monoclinic Sr6AuN (#12), neutral strontium monovacancy (9-fold site), 32-site supercell; PBEsol; density of states within about 0.4 eV of the Fermi energy: 0.795 states/eV per atom
cubic Nb8AlCr3Mo4 (#221), in the Nb8Ta3AlMo4 lattice; TPSS; density of states within about 0.4 eV of the Fermi energy: 1.024 states/eV per atom
monoclinic LaIrO5 (#15); PBEsol; density of states within about 0.4 eV of the Fermi energy: 0.679 states/eV per atom; spin polarization ratio near the Fermi energy: 9.23 %; largest local magnetic moment (spin contribution): 0.328 μ_B
rhombohedral ZrTiC (#160); r²SCAN; density of states within about 0.4 eV of the Fermi energy: 0.453 states/eV per atom
cubic NbFe2 (#227), molybdenum substituting for iron, 1-in-16 replacement; r²SCAN; density of states within about 0.4 eV of the Fermi energy: 0.939 states/eV per atom; spin polarization ratio near the Fermi energy: 28.41 %; total spin moment per cell: 33.62 μ_B; largest local magnetic moment (spin contribution): 2.554 μ_B
monoclinic Mo3Co2PtAl2 (#6); optB88-vdW; density of states within about 0.4 eV of the Fermi energy: 0.929 states/eV per atom
trigonal Ga3N2P (#156), silicon substituting for gallium (next to 1 N), 1-in-12 replacement; r²SCAN; density of states within about 0.4 eV of the Fermi energy: 0.114 states/eV per atom
Ba4Au3 (P-1), Hf substituting for Ba (5-fold site), 1 in 20; HSE06; density of states within about 0.4 eV of the Fermi energy: 0.660 states/eV per atom
MnNi2Sb (P4/mmm); r²SCAN; density of states within about 0.4 eV of the Fermi energy: 0.663 states/eV per atom; largest local magnetic moment (spin contribution): 3.794 μ_B
ScPtPdIn (Imm2); GAM; density of states within about 0.4 eV of the Fermi energy: 0.550 states/eV per atom
tetragonal CaIrPtSi2 (#129), neutral native silicon interstitial, 30-site supercell; rMS-RPBEl; density of states within about 0.4 eV of the Fermi energy: 0.304 states/eV per atom
L12 CrPt3 (#221); SCAN+rVV10; density of states within about 0.4 eV of the Fermi energy: 1.026 states/eV per atom; spin polarization ratio near the Fermi energy: 53.17 %; largest local magnetic moment (spin contribution): 3.127 μ_B [measured: ordered moment = 2.88 μB (for Cr, polarized neutron diffraction)]
CsCl-type PdCu, hafnium substituting for palladium, 1-in-16 replacement; r²SCAN (remark: doubtful: the average over energy may be far from the value at the Fermi level itself, and can even change the other way); density of states within about 0.4 eV of the Fermi energy: 0.383 states/eV per atom
monoclinic Y2SbSe (#12); HSE06; density of states within about 0.4 eV of the Fermi energy: 0.339 states/eV per atom; highest phonon frequency at q = 0 for the cell used in the calculation: 191.2 cm⁻¹
hexagonal VP (#187); HSE06; density of states within about 0.4 eV of the Fermi energy: 0.281 states/eV per atom
hexagonal CrV2WN4 (#187); r2SCAN+rVV10; density of states within about 0.4 eV of the Fermi energy: 0.508 states/eV per atom